DFT results

Ir₂Ba₃O₇ (I4/mmm) was studied in DFT-r2SCAN, where its width of hyperbolic range equals 0.28 eV and its mean interband ε2 from 800 to 2500 nm equals 2.8.
Within DFT-r2SCAN, MnNiTe₃ (R3̄) is found to have a shear modulus of 20.5 GPa, a Young's modulus of 54.2 GPa, a Poisson ratio of 0.32, a density of 6.92 g/cm³, a hydrostatic bulk modulus of 49.6 GPa and a universal anisotropy index of 0.72.
Within DFT-r2SCAN, In₃CuIr₂La₃ (P6̄2m) is found to have a volume of 23.1 Å³/atom.
Within r2SCAN+U+rVV10, FeBr₂·4H₂O (P2₁/c) is found to have a field gradient Vzz (Fe) of 15.9 ×10²¹ V/m², a field gradient's asymmetry (Fe) of 0.35, a field gradient Vzz (Br) of 8.12 ×10²¹ V/m², a field gradient's asymmetry (Br) of 0.17, a quadrupole coupling size (Br) of 60.6 MHz and a highest NQR line (Br) of 30.4 MHz.
Sc₂ZnSeS₃ (Cm) (in the ZnGa₂SeS₃ lattice) was studied in DFT-r2SCAN, where its lowest optical phonon at the zone centre (negative if imaginary) equals 62.71 cm⁻¹, its mean electronic relative permittivity equals 6.127 and its long-wavelength refractive index (mean over directions) equals 2.475.
Within MACE-MPA-0 (machine-learned potential), AgNb₂ (P4/nmm) is found to have a lowest optical phonon at the zone centre (negative if imaginary) of 80.46 cm⁻¹.
monoclinic wolframite-type CuWO4 (P2/c) was studied in mTASK (remark: not the ground state), where its net moment equals 0.17 μB/atom.
Within r2SCAN shifted to the HSE06 gap, VNiAg₂S₄ (P4̄2m) is found to have a calculated onset above band gap of 0.02 eV, an onset of direct absorption at 10 per μm of 1.84 eV, a direct absorption at 589 nm of 10 per μm and an efficiency of an ideal solar cell 0.5 μm thick by direct absorption of 28.4 %.
In the lab, C14H12CuN6O2S2 (P-1) shows a volume of 11.76 Å³/atom (296 K, diffraction). Within r2SCAN+rVV10, C₁₄H₁₂CuN₆O₂S₂ (P1̄) is found to have a volume of 11.1 Å³/atom.
Pd₈Fe (I4/mmm) (alternating spin-up and spin-down (110) planes) was studied in DFT-PBEsol, where its volume equals 14.3 Å³/atom.
Within DFT-r2SCAN, Al2O3 (P-31c) is found to have a field gradient Vzz (O) of -3.18 ×10²¹ V/m², a field gradient's asymmetry (O) of 0.73, a quadrupole coupling size (O) of 1.97 MHz and a highest NQR line (O) of 0.545 MHz.
Within r2SCAN and r2SCAN+rVV10, Cu2CrSe4 (I-42m) is found to have an electronic permittivity of 11.0, an ionic permittivity of 0.68, a refractive index of 3.32, a birefringence of 0.395, a reflectance below the gap of 0.289 and an electronic polarisability of 28.1 Å³ per formula unit.
Ga₂Al₂N₂PAs (Amm2) (ordered Amm2 structure with 50% unlike-atom pairs) was studied in TPSS, where its density of states within about 0.4 eV of the Fermi level equals 0.095 states/eV per atom.
Measurements on Ca2Si (Pnma) find a band gap of 0.9 eV (298 K, from conductivity slope or optical absorption edge, not stated which). Within DFT-HSE06, orthorhombic dicalcium silicide is found to have a calculated least direct gap of 0.67 eV.
Within r2SCAN with HSE06 band edges, the point defect Cl_S in BeCd₃S₄ (P4̄3m) (in the growth limit that most favours this defect) (remark: further charges may be stable) is found to have a formation energy with Fermi level in mid gap of -0.05 eV.
Within r2SCAN with the coupling to phonons, Y4N3 (R-3m) is found to have a Sommerfeld coefficient γ in r2SCAN, with any correction for spin-orbit coupling of 4.17 mJ/(mol K²).
Zn₁₁MnHf (C2/m) was studied in DFT-r2SCAN, where its net moment equals 0.00 μB/atom.
A neutral Ga vacancy in MnGa2S4 (I-4) (Ga-rich) was studied in DFT-r2SCAN, where its defect formation energy equals 4.30 eV.
Al₃CuCo₂ (P4/mmm) was studied in DFT-r2SCAN, where its mean Bader charge (Co) equals -2.16 e, its mean Bader charge (Cu) equals -1.32 e and its mean Bader charge (Al) equals 1.88 e.
When GaHfCo2 (Fm-3m) is measured, the saturation moment per atom is 0.15 μB. GaHfCo₂ (P4/mmm) was studied in DFT-r2SCAN, where its net moment equals 0.26 μB/atom.
When HfO2 (monoclinic, P21/c) is measured, the thermal conductivity is 1.67 W/(m K) (311 K). When HfO2 (phase not stated) is measured, the thermal conductivity is 1.1 W/(m K) (298 K) and the thermal conductivity is 1.67 W/(m K) (311 K). HfO2 (P42/nmc) was studied in DFT-PBEsol, where its mean lattice thermal conductivity at 300 K equals 4.908 W/(m K), its lattice thermal conductivity across the c axis at 300 K equals 5.346 W/(m K), its lattice thermal conductivity along the c axis at 300 K equals 4.032 W/(m K) and its mean lattice thermal conductivity at 300 K with a single isotope of each element equals 4.912 W/(m K).
Sn₂Mg₃Ba (C2/m) was studied in HSE06 with spin–orbit coupling, where its undoped Seebeck coefficient (best conducting, 300 K) equals 16 μV/K, its undoped Seebeck coefficient (best conducting, 600 K) equals 22 μV/K, its undoped Seebeck coefficient (best conducting, 900 K) equals 28 μV/K, its undoped Seebeck coefficient (second, 300 K) equals 14 μV/K, its undoped Seebeck coefficient (second, 600 K) equals 24 μV/K and its undoped Seebeck coefficient (second, 900 K) equals -8 μV/K.
SnNi₁₂Sb₃ (P4/mmm) was studied in DFT-r2SCAN, where its electrons per atom (filled shells, Sb 5s) equals 1.6, its band centre from the Fermi level (filled shells, Sb 5s) equals -11.13 eV, its electrons per atom (filled shells, Sb 5p) equals 3.5 and its band centre from the Fermi level (filled shells, Sb 5p) equals -5.53 eV.
Within r2SCAN+U, Nb₃UK₄O₁₂ (Im3̄m) is found to have a mean electron mass of 0.75 m_e.